First-principles data

We ran SevenNet-0 (machine-learned potential) on fergusonite LaNbO4 (C2/c) (remark: doubtful) and found that its cell volume per atom is 14.5 Å³/atom. When it is measured, the volume is 13.85 Å³/atom (diffraction).

We ran HSE on Rb2NaAsF6 (Fm-3m, no. 225) and found that its cell volume per atom is 16.5 Å³/atom.

We ran GGA-PBE on Al3Ag (P4/mmm, no. 123) and found that its cell volume per atom is 16.8 Å³/atom.

When zinc blende boron arsenide (uniaxial [111] strain of +1.2%) is calculated with DFT-LDA, the cell volume per atom is 13.5 Å³/atom. As measured, unstrained BAs (F-43m) has a volume of 13.63 Å³/atom (diffraction).

We ran HSE on Ba6Dy3GaO12 (P2/c, no. 13) and found that its cell volume per atom is 16.9 Å³/atom.

We ran r²SCAN on Gd4Ni3Os3Ga2 (C2/m, no. 12) and found that its cell volume per atom is 17.1 Å³/atom.

When Sr2LaOsO6 (P21, no. 4) is calculated with r²SCAN, the cell volume per atom is 14.7 Å³/atom.

We ran DFT-LDA on BeZnS2 (P-4m2, no. 115) (uniaxial [100] strain of -1.2%) and found that its cell volume per atom is 16.0 Å³/atom.